DFT results

r2SCAN run on Nb₁₄RuIr in Cmmm, #65 finished: energy above hull = 22 meV/atom, cohesive energy = 6.64 eV/atom, states at Fermi level = 0.84 per eV per atom, unenhanced Sommerfeld coefficient = 31.8 mJ/(mol K²), density = 9.52 g/cm³, formation energy with spin-orbit coupling = -0.176 eV/atom
PBEsol+DMFT run on NbAl in Cmcm, #63 finished: electronic heat capacity coefficient γ = 1.668 mJ/(mol K²)
r2SCAN+rVV10 run on La2YMgO in P4/mmm finished: energy above hull = 38 meV/atom, cohesive energy = 4.81 eV/atom, states at Fermi level = 0.85 per eV per atom, unenhanced Sommerfeld coefficient = 10.05 mJ/(mol K²), density = 5.35 g/cm³
r2SCAN run on La2PdZn3 in Fmmm finished: energy above hull = 32 meV/atom, cohesive energy = 3.26 eV/atom, states at Fermi level = 0.80 per eV per atom, unenhanced Sommerfeld coefficient = 11.34 mJ/(mol K²), density = 7.10 g/cm³
PBEsol+DMFT run on Co₄PdPt₃ in I4/mmm, #139 finished: electronic heat capacity coefficient γ = 226.40 mJ/(mol K²)
PBEsol+DMFT run on TaZrCrRu in P4mm, #99 finished: electronic heat capacity coefficient γ = 11.544 mJ/(mol K²)
PBEsol run on BaAs in C2/m, #12 finished: lowest optical phonon at the zone centre (negative if imaginary) = 66.26 cm⁻¹, mean linear thermal expansion coefficient at 300 K = 17.19 10⁻⁶/K, mean Grüneisen parameter at 300 K = 1.488, heat capacity at constant pressure at 300 K = 50.06 J/(mol K), entropy at 298.15 K = 90.92 J/(mol K)
PBEsol+DMFT run on CuTi₂Sb₃ in P4̄m2, #115, shear strain of +3.6% between the [100] and [001] directions finished: electronic heat capacity coefficient γ = 15.096 mJ/(mol K²)
r2SCAN+U+rVV10 run on Rb₃Ag₂MnCl₉ in P3̄m1, #164 finished: energy above hull = 9 meV/atom, states at Fermi level = 0.29 per eV per atom, unenhanced Sommerfeld coefficient = 10.2 mJ/(mol K²), density = 3.66 g/cm³
r2SCAN run on ordered Hf₁.₅Zr₁.₅Pt₂ in Pm, #6 finished: energy above hull = 101 meV/atom, cohesive energy = 6.78 eV/atom, states at Fermi level = 0.93 per eV per atom, unenhanced Sommerfeld coefficient = 10.95 mJ/(mol K²), density = 13.21 g/cm³, formation energy with spin-orbit coupling = -0.894 eV/atom
PBEsol+DMFT run on Hf₂Zr₂NbS₁₀ in P3m1, #156 finished: electronic heat capacity coefficient γ = 8.37 mJ/(mol K²)
r2SCAN run on hexagonal ZrO in P-62m finished: volume at 300 K = 12.98 Å³/atom, density at 300 K = 6.86 g/cm³, static bulk modulus = 210 GPa, bulk modulus at 0 K = 205 GPa, bulk modulus at 300 K = 203 GPa, heat capacity at constant pressure at 300 K = 40.4 J/(mol K); vs measured: ZrO (Fm-3m): volume 12.33 Å³/atom (diffraction)
r2SCAN+rVV10 run on PdBiSb in P4/nmm, #129 finished: energy above hull = 53 meV/atom, cohesive energy = 3.50 eV/atom, states at Fermi level = 0.29 per eV per atom, unenhanced Sommerfeld coefficient = 2.07 mJ/(mol K²), density = 9.79 g/cm³, formation energy with spin-orbit coupling = -0.211 eV/atom
r2SCAN run on Ba₅Ca in Cmmm, #65 finished: energy above hull = 1 meV/atom, cohesive energy = 2.04 eV/atom, states at Fermi level = 0.91 per eV per atom, unenhanced Sommerfeld coefficient = 12.84 mJ/(mol K²), density = 3.24 g/cm³
r2SCAN run on ThCo9Si2 in I41/amd finished: energy above hull = 82 meV/atom, cohesive energy = 5.04 eV/atom, states at Fermi level = 0.68 per eV per atom, unenhanced Sommerfeld coefficient = 19.3 mJ/(mol K²), density = 9.03 g/cm³, formation energy with spin-orbit coupling = -0.232 eV/atom
PBEsol run on Sr₂GaNbO₆ in I4/m, #87 (remark: doubtful: the cell is unstable against strain in DFT) finished: mean linear thermal expansion coefficient at 300 K = 9.993 10⁻⁶/K, mean Grüneisen parameter at 300 K = 1.867, heat capacity at constant pressure at 300 K = 204.9 J/(mol K), entropy at 298.15 K = 221.6 J/(mol K)